DFT results

* tetragonal O₃PbTi (P4mm), at 8 GPa: PET-MAD-S 1.6 (machine-learned potential) lattice thermal conductivity at 300 K, averaged over x, y and z 4.775 W/(m K), κ_L (⊥ c, 300 K) 5.402 W/(m K), κ_L along the c axis at 300 K 3.520 W/(m K), average lattice thermal conductivity of the isotopically pure crystal at 300 K 4.790 W/(m K) [observed: O3PbTi (P4mm) at ambient pressure: thermal conductivity = 2 W/(m K) (single crystal)]
* Al₂GaP₂Sb (I-4m2): PET-OMat-S+D3(BJ) (machine-learned potential) (remark: doubtful) lattice thermal conductivity at 300 K, averaged over x, y and z 21.82 W/(m K), κ_L (⊥ c, 300 K) 25.76 W/(m K), average lattice thermal conductivity of the isotopically pure crystal at 300 K 22.31 W/(m K)
* ScInN2 (P-4m2), +1.2% uniaxial strain along [001]: PET-MAD-S 1.6 (machine-learned potential) lattice thermal conductivity at 300 K, averaged over x, y and z 63.25 W/(m K), κ_L (⊥ c, 300 K) 72.22 W/(m K), κ_L along the c axis at 300 K 45.30 W/(m K), average lattice thermal conductivity of the isotopically pure crystal at 300 K 63.58 W/(m K)
* Al₂As₃Ga (P3m1): PET-OMat-S+D3(BJ) (machine-learned potential) lattice thermal conductivity at 300 K, averaged over x, y and z 39.85 W/(m K), κ_L (⊥ c, 300 K) 41.79 W/(m K), κ_L along the c axis at 300 K 35.96 W/(m K), average lattice thermal conductivity of the isotopically pure crystal at 300 K 40.24 W/(m K)
* wurtzite SZn (P6₃mc), -1% uniaxial strain along [0001]: PET-OMat-S (machine-learned potential) lattice thermal conductivity at 300 K, averaged over x, y and z 32.91 W/(m K), κ_L (⊥ c, 300 K) 32.88 W/(m K), κ_L along the c axis at 300 K 32.97 W/(m K), average lattice thermal conductivity of the isotopically pure crystal at 300 K 36.45 W/(m K) [observed: unstrained SZn (phase not stated): thermal conductivity = 27 W/(m K) (grade SZn(m)), thermal conductivity = 0.27 W/(cm K) (300 K, pulse method); unstrained SZn (wurtzite, P63mc): thermal conductivity = 27 W/(m K) (in the basal plane)]
* Be2C (Fm-3m): PET-OMAD-S (machine-learned potential) lattice thermal conductivity at 300 K, averaged over x, y and z 106.0 W/(m K), average lattice thermal conductivity of the isotopically pure crystal at 300 K 107.4 W/(m K) [observed: thermal conductivity = 21 W/(m K) (cubic, 293 K)]
* antifluorite Na₂S: DFT-PBEsol lattice thermal conductivity at 300 K, averaged over x, y and z 5.758 W/(m K), average lattice thermal conductivity of the isotopically pure crystal at 300 K 5.774 W/(m K)
* MgO₂Zn (R-3m), +1.5% biaxial strain in the (11-20) plane: PET-OMAD-S (machine-learned potential) lattice thermal conductivity at 300 K, averaged over x, y and z 7.839 W/(m K), κ_L (⊥ c, 300 K) 8.587 W/(m K), κ_L along the c axis at 300 K 6.344 W/(m K), average lattice thermal conductivity of the isotopically pure crystal at 300 K 7.982 W/(m K)
* fluorite CaF₂, -0.5% biaxial strain in the (001) plane: PET-OMat-S (machine-learned potential) lattice thermal conductivity at 300 K, averaged over x, y and z 7.352 W/(m K), κ_L (⊥ c, 300 K) 7.122 W/(m K), κ_L along the c axis at 300 K 7.812 W/(m K), average lattice thermal conductivity of the isotopically pure crystal at 300 K 7.380 W/(m K) [observed: unstrained CaF2 (Fm-3m): thermal conductivity = 10 W/(m K) (295 K), thermal conductivity = 9.7 W/(m K) (Kodak Irtran 3), thermal conductivity = 9.7 W/(m K)]
* Hf₂N₂S (P-3m1), at 6 GPa: DFT-PBEsol (remark: doubtful) lattice thermal conductivity at 300 K, averaged over x, y and z 17.48 W/(m K), κ_L (⊥ c, 300 K) 20.14 W/(m K), average lattice thermal conductivity of the isotopically pure crystal at 300 K 17.75 W/(m K)
* dolomite C₂CaMgO₆ (R-3), at 9 GPa: PET-MAD-S 1.6 (machine-learned potential) lattice thermal conductivity at 300 K, averaged over x, y and z 7.659 W/(m K), κ_L (⊥ c, 300 K) 7.950 W/(m K), κ_L along the c axis at 300 K 7.078 W/(m K), average lattice thermal conductivity of the isotopically pure crystal at 300 K 7.707 W/(m K) [observed: C2CaMgO6 (dolomite, R-3) at ambient pressure: thermal conductivity = 5.3 W/(m K) (293 K), thermal conductivity = 4.7 W/(m K) (single crystal, in the basal plane, 298 K), thermal conductivity = 4.3 W/(m K) (single crystal, along c, 298 K)]
* GaN, -1% uniaxial strain along [0001]: PET-OMat-S (machine-learned potential) lattice thermal conductivity at 300 K, averaged over x, y and z 200.3 W/(m K), κ_L (⊥ c, 300 K) 201.6 W/(m K), κ_L along the c axis at 300 K 197.8 W/(m K), average lattice thermal conductivity of the isotopically pure crystal at 300 K 268.5 W/(m K) [observed: GaN (P63mc): thermal conductivity = 2 W/(cm K) (single crystal, 1e+18 carriers per cm³, in the basal plane, 298 K, n-type, laser flash); unstrained GaN (P63mc): thermal conductivity = 200 W/(m K) (along c); unstrained GaN (wurtzite, P63mc): thermal conductivity = 2.3 W/(cm K) (298 K)]
* AlB₃P₄ (P-43m): DFT-PBEsol lattice thermal conductivity at 300 K, averaged over x, y and z 92.14 W/(m K), average lattice thermal conductivity of the isotopically pure crystal at 300 K 94.08 W/(m K)
* BLiO₄Si (I-4), +1.6% biaxial strain in the (001) plane: PET-OMAD-S (machine-learned potential) lattice thermal conductivity at 300 K, averaged over x, y and z 16.33 W/(m K), κ_L (⊥ c, 300 K) 17.64 W/(m K), κ_L along the c axis at 300 K 13.73 W/(m K), average lattice thermal conductivity of the isotopically pure crystal at 300 K 16.60 W/(m K)
* wurtzite BN, at 3 GPa: PET-MAD-S 1.6 (machine-learned potential) lattice thermal conductivity at 300 K, averaged over x, y and z 704.1 W/(m K), κ_L (⊥ c, 300 K) 713.5 W/(m K), κ_L along the c axis at 300 K 685.4 W/(m K), average lattice thermal conductivity of the isotopically pure crystal at 300 K 1250 W/(m K) [observed: BN (cubic, F-43m) at ambient pressure: thermal conductivity = 6 W/(cm K) (300 K); BN (h-BN, P63/mmc) at ambient pressure: thermal conductivity = 602 W/(m K) (in the basal plane, 298 K, trilayer, uncertainty 247); BN (hexagonal (α-BN), P63/mmc) at ambient pressure: thermal conductivity = 2.9 W/(m K) (along c)]
* rock-salt NaCl (Fm-3m), at 6 GPa: PET-OMat-S (machine-learned potential) (remark: doubtful) lattice thermal conductivity at 300 K, averaged over x, y and z 12.26 W/(m K), average lattice thermal conductivity of the isotopically pure crystal at 300 K 12.54 W/(m K) [observed: NaCl (halite, Fm-3m) at ambient pressure: thermal conductivity = 6.5 W/(m K) (298 K)]
* AsGa: DFT-PBEsol lattice thermal conductivity at 300 K, averaged over x, y and z 36.42 W/(m K), average lattice thermal conductivity of the isotopically pure crystal at 300 K 37.17 W/(m K) [observed: thermal conductivity = 0.45 W/(cm K), or 45 W/(m K) (zincblende)]
* Ca₃NSb (Pm-3m): PET-OMAD-S (machine-learned potential) lattice thermal conductivity at 300 K, averaged over x, y and z 5.933 W/(m K), average lattice thermal conductivity of the isotopically pure crystal at 300 K 6.023 W/(m K)
* delafossite ScCuO2 (R-3m), +2% biaxial strain in the (10-10) plane: PET-MAD-S 1.6 (machine-learned potential) lattice thermal conductivity at 300 K, averaged over x, y and z 21.20 W/(m K), κ_L (⊥ c, 300 K) 16.11 W/(m K), κ_L along the c axis at 300 K 31.38 W/(m K), average lattice thermal conductivity of the isotopically pure crystal at 300 K 21.59 W/(m K)
* Ca₂N₂Zn (I4/mmm): PET-OMat-S (machine-learned potential) lattice thermal conductivity at 300 K, averaged over x, y and z 9.157 W/(m K), κ_L (⊥ c, 300 K) 8.477 W/(m K), κ_L along the c axis at 300 K 10.52 W/(m K), average lattice thermal conductivity of the isotopically pure crystal at 300 K 9.666 W/(m K)
* CdMgSe₂ (P-4m2): PET-MAD-S 1.6 (machine-learned potential) lattice thermal conductivity at 300 K, averaged over x, y and z 8.745 W/(m K), κ_L (⊥ c, 300 K) 9.440 W/(m K), κ_L along the c axis at 300 K 7.354 W/(m K), average lattice thermal conductivity of the isotopically pure crystal at 300 K 9.138 W/(m K)
* zinc-blende SiGe (F-43m), -0.8% biaxial strain in the (001) plane: DFT-PBEsol (remark: doubtful) lattice thermal conductivity at 300 K, averaged over x, y and z 104.7 W/(m K), κ_L (⊥ c, 300 K) 103.0 W/(m K), κ_L along the c axis at 300 K 108.0 W/(m K), average lattice thermal conductivity of the isotopically pure crystal at 300 K 140.9 W/(m K)
* α-Li₂O: DFT-PBEsol (remark: doubtful) lattice thermal conductivity at 300 K, averaged over x, y and z 21.27 W/(m K), average lattice thermal conductivity of the isotopically pure crystal at 300 K 21.99 W/(m K)
* Al₂AsInP₂ (I-4m2), +3% biaxial strain in the (001) plane: PET-OMAD-S (machine-learned potential) lattice thermal conductivity at 300 K, averaged over x, y and z 23.36 W/(m K), κ_L (⊥ c, 300 K) 27.86 W/(m K), average lattice thermal conductivity of the isotopically pure crystal at 300 K 23.40 W/(m K)